ZrS2 (trigonal layered 1T, P-3m1, Z = 1, literature experiment) was studied experimentally, and its volume of the unit cell equals 67.64 Å³.

As measured, TmCo2B2C (I4/mmm, Z = 2, polycrystal, 295 K, powder X-ray diffraction) is found to have a volume of the unit cell of 128.4 Å³.

As measured, NaBH6C6N2O4F2 (Pnma, 88 atoms per cell, 110 K, diffraction) is found to have a volume of the unit cell of 1076 Å³.

As measured, Sr (ccp, Fm-3m, 4 atoms per cell, 298 K) is found to have a volume of the unit cell of 225.2 Å³.